Computed values

Within r2SCAN, CrN (space group F-43m) is found to have a Cr magnetic moment of 1.80 Bohr magnetons and a N magnetic moment of -0.11 Bohr magnetons. Experiment gives CrN (orthorhombic antiferromagnetic, Pnma) an ordered moment of 2.36 μB (for Cr, neutron diffraction).
Within r²SCAN+rVV10, NbFr₂Cl₆ (space group Fm3̄m, #225) is found to have a Nb magnetic moment of 0.64 Bohr magnetons.
PbNiSe₂O₈ (space group R3̄, #148) was studied in r²SCAN+U, where its Ni magnetic moment equals 1.73 Bohr magnetons.
PdSrSbO₆ (space group P312, #149) was studied in r2SCAN, where its Pd magnetic moment equals 0.24 Bohr magnetons and its O magnetic moment equals 0.11 Bohr magnetons.
Ga₂CuRh₄Ni (space group P4/mmm, #123) was studied in r2SCAN, where its Ni magnetic moment equals 1.15 Bohr magnetons and its Rh magnetic moment equals 0.36 Bohr magnetons.
Within r2SCAN, Pd₅VAs (space group P4/mmm, #123) is found to have a V magnetic moment of 2.00 Bohr magnetons.
TaMn₂Se₄ (space group P1̄, #2) was studied in r2SCAN, where its Ta magnetic moment equals 0.05 Bohr magnetons.
Within r²SCAN+rVV10, Cs4La3CeS8 (space group R-3m) is found to have a Ce magnetic moment of 1.00 Bohr magnetons.